DFT results

r2SCAN+U gives cubic Ac2AlFeO6 [Fm-3m, #225] a density of 8.71 g/cm³ and an energy above competing phases of 12 meV/atom.

r2SCAN+rVV10 predicts that tetragonal FePa2Sb4 [P-4m2, #115] has a density of 9.69 g/cm³, a cohesive energy of 4.78 eV/atom and a states at Fermi level of 0.407 per eV per atom.

r2SCAN+rVV10 gives monoclinic BaO8P2Th [C2/c, #15] a magnetic moment of 0.00 μB per atom.

DFT (r2SCAN) predicts that sperrylite (platinum diarsenide) has a volume of 18.1 Å³ per atom. Experiment gives it a volume of 17.70 Å³/atom (diffraction).

PBEsol with the coupling to phonons gives cubic NaPb3 [Pm-3m, #221] a Sommerfeld coefficient γ of 11.12 mJ/(mol K²).

DFT (r2SCAN) gives orthorhombic CeCoSi2 [Cmcm, #63] (remark: the magnetic order is undecided) a largest atomic moment of 0.35 μB, a magnetisation of 0.00 T, a size of the spin polarisation at Fermi level of 0.0 % and a lead of parallel spins over the best other order of -2 meV per magnetic atom.

r2SCAN+D4 gives trigonal HfTe10Ti4 [P-3m1, #164] a density of 6.42 g/cm³, an energy above competing phases of 7 meV/atom and a states at Fermi level of 0.37 per eV per atom.

DFT (r2SCAN) gives trigonal Fe2LaO6 [P-31m, #162] a density of 5.35 g/cm³, an energy above competing phases of -33 meV/atom and a cohesive energy of 5.43 eV/atom.

r2SCAN+rVV10 predicts that LaBiPo [P4/nmm] has a volume of 33.7 Å³ per atom.

DFT (r2SCAN) predicts that hexagonal Br2FK [P-6m2, #187] has a magnetic moment of 0.00 μB per atom.

a test of r2SCAN's magnetic order (no splitting calculated) predicts that rutile-type rhodium dioxide has a mean altermagnetic splitting in HSE06 of 0.000 eV.

DFT (r2SCAN) predicts that rock salt hafnium carbide [Fm-3m, #225] has a formation energy of -1.14 eV per atom. In experiments on it, the formation enthalpy is -52.3 kcal/mol (298 K).

DFT-PBEsol gives monoclinic GaN6Sc5 [C2/m, #12] (remark: doubtful) a static dielectric constant of 56.4.

DFT (LDA) predicts that tetragonal AuBiIn [P4/nmm, #129] (using the AuInSb cell parameters) has a computed band gap of 0.00 eV.

DFT (r2SCAN) gives antiperovskite AlCSm3 a density of 6.45 g/cm³, an energy above competing phases of -16 meV/atom and a states at Fermi level of 0.27 per eV per atom.

DFT (r2SCAN) predicts that γ-TiAl [P4/mmm] (at 8 GPa) has a density of states within about 0.2 eV of the Fermi level of 0.769 states/eV per atom, a mean Fermi velocity of 4.199 10⁵ m/s, a Drude plasma energy (mean over directions) of 5.192 eV, a Drude plasma energy (in the basal plane) of 5.373 eV, a Drude plasma energy (along c) of 4.810 eV and a resistivity times mean free path, ρλ (mean over directions) of 8.714 10⁻¹⁶ Ω m².

hybrid DFT (HSE06) gives LiSbO3 [Pnna] a formation energy of -1.71 eV per atom.

DFT (r2SCAN) predicts that VFeB3 [Cmcm] has a density of 5.90 g/cm³, an energy above competing phases of -4 meV/atom, a cohesive energy of 6.16 eV/atom and a states at Fermi level of 0.36 per eV per atom.

PBE+D3 gives an ultrathin sheet of tetragonal CuO2Sn [P4mm, #99] (1-layer) a cleavage energy of 0.45 J/m².

r2SCAN+rVV10 predicts that rhombohedral O4SnTlV [R3m, #160] has a volume of 20.0 Å³ per atom.

DFT-PBE gives PtGa [P213] (on the lattice of PtAl) a density of states within about 0.2 eV of the Fermi level of 0.201 states/eV per atom.

HSEsol predicts that tetragonal Br4I2TeTl2 [I4/m, #87] has a formation energy of -0.55 eV per atom.

DFT (r2SCAN) predicts that tetragonal BaO4Yb3 [I4/mmm, #139] has a formation energy of -2.92 eV per atom.

DFT (r2SCAN) gives rhombohedral Bi2Cl2O9Ra5 [R-3m, #166] a density of 6.94 g/cm³, an energy above competing phases of 7 meV/atom and a cohesive energy of 4.41 eV/atom.

WC gives In7AlAs8 [Pmm2] (+4.5% biaxial strain in the (001) plane, other dimensions held) an energy relative to the unstrained cell of 40.05 meV/atom and a mean in-plane stress, positive in tension of 4.612 GPa.

r2SCAN+rVV10 predicts that fluorite-type strontium chloride [Fm-3m, #225] has a density of 3.14 g/cm³, an energy above competing phases of 9 meV/atom and a cohesive energy of 4.45 eV/atom. Experiment gives it a density of 3.05 g/cm³ (given as specific gravity) and a cohesive energy of 302.7 kcal/mol (298 K).

r2SCAN+rVV10 gives Ba2Ge [P-62m] a magnetic moment of 0.00 μB per atom.

r2SCAN+rVV10 gives triclinic Ba2CrN3 [P-1, #2] a density of 5.77 g/cm³ and a cohesive energy of 4.88 eV/atom.

DFT-PBEsol predicts that rhombohedral HfO6Pb2Zr [R3m, #160] (uniaxially strained by -0.5% along [11-20]) has a computed band gap of 2.96 eV.

DFT-PBEsol predicts that calcite calcium carbonate [R-3c, #167] has a lowest optical phonon at the zone centre (negative if imaginary) of 98.33 cm⁻¹, a mean lattice thermal conductivity at 300 K of 3.046 W/(m K), a lattice thermal conductivity across the c axis at 300 K of 3.042 W/(m K), a lattice thermal conductivity along the c axis at 300 K of 3.056 W/(m K) and a mean lattice thermal conductivity at 300 K with a single isotope of each element of 3.054 W/(m K). Measurements on it find a thermal conductivity of 3.6 W/(m K) (calcite, average value), a thermal conductivity of 4.6 W/(m K) (calcite, single crystal, in the basal plane, 273 K) and a thermal conductivity of 5.5 W/(m K) (calcite, along c, 273 K).

DFT (r2SCAN) predicts that rhombohedral barium iodate [R3, #146] has a volume of 19.8 Å³ per atom.

phonons alone in r2SCAN, at 300 K gives YPt2Be2C [I4/mmm] a mean free path of electrons at 300 K in r2SCAN of 20.0 nm.